First-principles data

Mo₄WC₃ in I4/mcm
functional: r²SCAN
calculated band gap: 0.0 eV

NiFe₂V in P4/mmm
functional: r²SCAN
calculated band gap: 0.0 eV

Ca2ScSbO6 in C2/m
functional: HSE06
calculated band gap: 5.5 eV

Li2Ba3UO6 in C2/m
functional: HSE06
calculated band gap: 0.0 eV

Ta3Se4 in C2/m
functional: HSE06
calculated band gap: 0.0 eV

AgAlO2 in P63/mmc, +1% uniaxial strain along [0001]
functional: WC
calculated band gap: 1.4 eV
experiment: unstrained AgAlO2 (Pna21): band gap = 2.8 eV (powder)

NaMgF3 in Pnma
functional: BEEF-vdW
calculated band gap: 7.0 eV

AlGa₂B₃N₂P₄ in Cm
functional: HSE06
calculated band gap: 1.1 eV

Y2Si in I4/mcm
functional: HSE06
calculated band gap: 0.0 eV

MoAlN₂ in Pmma
functional: SCAN
calculated band gap: 0.0 eV

BiSmCaSrO₆ in P1̄
functional: HSE06
remark: 4f levels left out
calculated band gap: 3.6 eV

In₂Lu in P6/mmm
functional: PBEsol
calculated band gap: 0.0 eV